DFT results

r²SCAN+rVV10 with HSE06 band edges predicts that the Fm-3m BaO (100)/Immm Rb2PtS2 (001) interface has a valence band offset ΔEv (positive if lower in the substrate) of -0.703 eV and a conduction band offset ΔEc (positive if lower in the substrate) of 0.114 eV.
r²SCAN+rVV10 gives a self-trapped electron in Cl2Re3Se4Tl (space group P-1) (remark: no self-trapped carrier was found) a self-trapping energy of 0.00 eV.
HSE06 hybrid DFT gives As4Ga3In (space group Pm) a V/N of 24.3 Å3/atom.
r2SCAN meta-GGA predicts that a random alloy of (NixFe1−x)2B (x = 0.25) (space group I4/mcm) has a V/N of 9.0 Å3/atom.
r2SCAN meta-GGA predicts that CoCu2Zr3 (space group Cmmm) has a (ρλ)_max (worst transport axis) of 16.1 ×10⁻¹⁶ Ω m² and a current spin polarization of -41 %.
r2SCAN meta-GGA gives the 119Sn Mössbauer spectrum of InScSn (space group Cmcm) a tin isomer shift referenced to SnO2 or CaSnO3 of 2.07 mm/s, a quadrupole splitting (QS) at the Sn site of -1.67 mm/s, a Vzz at the Sn nucleus of 19.0 ×10²¹ V/m² and a ηQ(Sn) of 0.62.
r2SCAN meta-GGA gives Ag8CaZn4 (space group I4/mmm) a Vzz at the Zn nucleus of -2.49 ×10²¹ V/m², a ηQ(Zn) of 0.61, a Zn quadrupolar coupling constant CQ (absolute value) of 7.35 MHz and a max. NQR freq. (Zn) of 2.07 MHz.
r²SCAN+U predicts that CuLiO4V (space group Imma) has a Cu quadrupolar coupling constant CQ (absolute value) of 95.1 MHz, a max. NQR freq. (Cu) of 47.6 MHz, a Vzz at the V nucleus of -1.34 ×10²¹ V/m², a ηQ(V) of 0.39, a V quadrupolar coupling constant CQ (absolute value) of 1.69 MHz and a max. NQR freq. (V) of 0.356 MHz.
r²SCAN+rVV10 gives C2N2S2Sn (space group P-1) a Vzz at the Sn nucleus of -17.2 ×10²¹ V/m² and a ηQ(Sn) of 0.09.
r²SCAN+U gives Fe6O34P8Rb7Sm (space group P-1) a bulk/shear modulus ratio of 2.06, a vl of 4.76 km s⁻¹, a S-wave velocity VS of 2.58 km s⁻¹, a mean sound velocity vm of 2.88 km s⁻¹, a Debye temperature TD of 349 K and a κph,min of 0.91 W/m·K.
r²SCAN+rVV10 predicts that Fm-3m LiBr (100) with a Fm-3m LiF (100) overlayer has a W_sep of 0.224 J m-2, a d_min (film–substrate) of 2.23 angstrom and an interfacial dipole of -1.73 eV.
r2SCAN meta-GGA predicts that alpha-PbO2-type H2Mg has a high-frequency dielectric constant ε∞ of 3.71, an ε_ion of 6.18, an optical refractive index of 1.93, a birefringence Δn of 0.020, a normal-incidence reflectivity from ε∞ of 0.100 and an electronic polarisability of 3.36 Å³ per formula unit. Measurements on H2Mg (alpha, rutile type, P42/mnm) find a refractive index of 1.96 (at 589.3 nm, along c, optical measurement).